DFT results

tetragonal Al₃AgAs₂Se₂ (P4̄m2, tetragonal) / r²SCAN / vib. entropy (50 K): 36.8 J/(mol K) / vib. entropy (100 K): 94.4 J/(mol K) / vib. entropy (200 K): 189.6 J/(mol K) / vib. entropy (298 K): 258.4 J/(mol K) / vib. entropy (600 K): 389.6 J/(mol K) / vib. entropy (1000 K): 490.4 J/(mol K)
monoclinic Co₂K₃F₇ (C2, monoclinic) / r2SCAN+U / vib. entropy (50 K): 28 J/(mol K) / vib. entropy (100 K): 106 J/(mol K) / vib. entropy (200 K): 247 J/(mol K) / vib. entropy (298 K): 349 J/(mol K) / vib. entropy (600 K): 547 J/(mol K) / vib. entropy (1000 K): 697 J/(mol K)
monoclinic Bi₂Se₃ (P2₁/m, monoclinic) / r2SCAN+rVV10 / vib. entropy (50 K): 46.5 J/(mol K) / vib. entropy (100 K): 106.0 J/(mol K) / vib. entropy (200 K): 184.0 J/(mol K) / vib. entropy (298 K): 232.0 J/(mol K) / vib. entropy (600 K): 318.0 J/(mol K) / vib. entropy (1000 K): 381.5 J/(mol K) [experiment: Bi2Se3 (R-3m): standard entropy = 240 J/(mol K) (298 K, value quoted from thermochemical handbooks)]
Na2TeO4 (Pbcn) / r²SCAN / vib. entropy (50 K): 9.8 J/(mol K) / vib. entropy (100 K): 37.1 J/(mol K) / vib. entropy (200 K): 95.2 J/(mol K) / vib. entropy (298 K): 143.5 J/(mol K) / vib. entropy (600 K): 249.2 J/(mol K) / vib. entropy (1000 K): 333.9 J/(mol K)
sarcopside-type Co₃P₂O₈ / r2SCAN+U / vib. entropy (50 K): 10 J/(mol K) / vib. entropy (100 K): 49 J/(mol K) / vib. entropy (200 K): 139 J/(mol K) / vib. entropy (298 K): 217 J/(mol K) / vib. entropy (600 K): 396 J/(mol K) / vib. entropy (1000 K): 549 J/(mol K)
monoclinic TaOI₂ (C2/m, monoclinic) / r2SCAN+rVV10 / vib. entropy (50 K): 21.2 J/(mol K) / vib. entropy (100 K): 55.6 J/(mol K) / vib. entropy (200 K): 108.0 J/(mol K) / vib. entropy (298 K): 142.8 J/(mol K) / vib. entropy (600 K): 208.8 J/(mol K) / vib. entropy (1000 K): 258.8 J/(mol K)
cubic FeV₃ (Pm3̄n, cubic) / r²SCAN / vib. entropy (50 K): 3.2 J/(mol K) / vib. entropy (100 K): 21.2 J/(mol K) / vib. entropy (200 K): 65.6 J/(mol K) / vib. entropy (298 K): 99.6 J/(mol K) / vib. entropy (600 K): 165.6 J/(mol K) / vib. entropy (1000 K): 216.0 J/(mol K)
monoclinic W₂Sr₃O₉ (C2/c, monoclinic) / r²SCAN / vib. entropy (50 K): 29 J/(mol K) / vib. entropy (100 K): 98 J/(mol K) / vib. entropy (200 K): 225 J/(mol K) / vib. entropy (298 K): 325 J/(mol K) / vib. entropy (600 K): 536 J/(mol K) / vib. entropy (1000 K): 707 J/(mol K)
orthorhombic TaAlO₄ (Pnc2, orthorhombic) / r²SCAN / vib. entropy (50 K): 4.2 J/(mol K) / vib. entropy (100 K): 18.0 J/(mol K) / vib. entropy (200 K): 55.2 J/(mol K) / vib. entropy (298 K): 91.8 J/(mol K) / vib. entropy (600 K): 177.0 J/(mol K) / vib. entropy (1000 K): 248.4 J/(mol K)
cubic Cu₇LaO₁₂ (Im3̄, cubic) / r²SCAN / vib. entropy (50 K): 12 J/(mol K) / vib. entropy (100 K): 64 J/(mol K) / vib. entropy (200 K): 208 J/(mol K) / vib. entropy (298 K): 344 J/(mol K) / vib. entropy (600 K): 644 J/(mol K) / vib. entropy (1000 K): 886 J/(mol K)
Heusler GaMnRu₂ (Fm3̄m, cubic) / r²SCAN / vib. entropy (50 K): 5.6 J/(mol K) / vib. entropy (100 K): 29.2 J/(mol K) / vib. entropy (200 K): 78.0 J/(mol K) / vib. entropy (298 K): 113.2 J/(mol K) / vib. entropy (600 K): 180.0 J/(mol K) / vib. entropy (1000 K): 230.4 J/(mol K)
tetragonal TmOI (P4/nmm, tetragonal) / r2SCAN+rVV10 / vib. entropy (50 K): 15.6 J/(mol K) / vib. entropy (100 K): 39.6 J/(mol K) / vib. entropy (200 K): 74.7 J/(mol K) / vib. entropy (298 K): 99.3 J/(mol K) / vib. entropy (600 K): 147.6 J/(mol K) / vib. entropy (1000 K): 185.1 J/(mol K)
CaMn2O4 (Pbcm) / r2SCAN+U / vib. entropy (50 K): 4.9 J/(mol K) / vib. entropy (100 K): 24.5 J/(mol K) / vib. entropy (200 K): 77.7 J/(mol K) / vib. entropy (298 K): 126.0 J/(mol K) / vib. entropy (600 K): 231.7 J/(mol K) / vib. entropy (1000 K): 316.4 J/(mol K)
orthorhombic CoFe₂ (Cmmm, orthorhombic) / r²SCAN / vib. entropy (50 K): 2.1 J/(mol K) / vib. entropy (100 K): 15.0 J/(mol K) / vib. entropy (200 K): 47.4 J/(mol K) / vib. entropy (298 K): 72.9 J/(mol K) / vib. entropy (600 K): 122.1 J/(mol K) / vib. entropy (1000 K): 159.9 J/(mol K)
monoclinic Ag₂CO₃ / r²SCAN / vib. entropy (50 K): 27.0 J/(mol K) / vib. entropy (100 K): 64.8 J/(mol K) / vib. entropy (200 K): 121.2 J/(mol K) / vib. entropy (298 K): 160.8 J/(mol K) / vib. entropy (600 K): 243.6 J/(mol K) / vib. entropy (1000 K): 312.6 J/(mol K) [experiment: standard entropy = 167 J/(mol K) (298.15 K, evaluated compilation)]
tetragonal Bi₂DyO₄I (P4/mmm, tetragonal) / r²SCAN / vib. entropy (50 K): 32.0 J/(mol K) / vib. entropy (100 K): 85.6 J/(mol K) / vib. entropy (200 K): 172.0 J/(mol K) / vib. entropy (298 K): 236.0 J/(mol K) / vib. entropy (600 K): 364.8 J/(mol K) / vib. entropy (1000 K): 464.0 J/(mol K)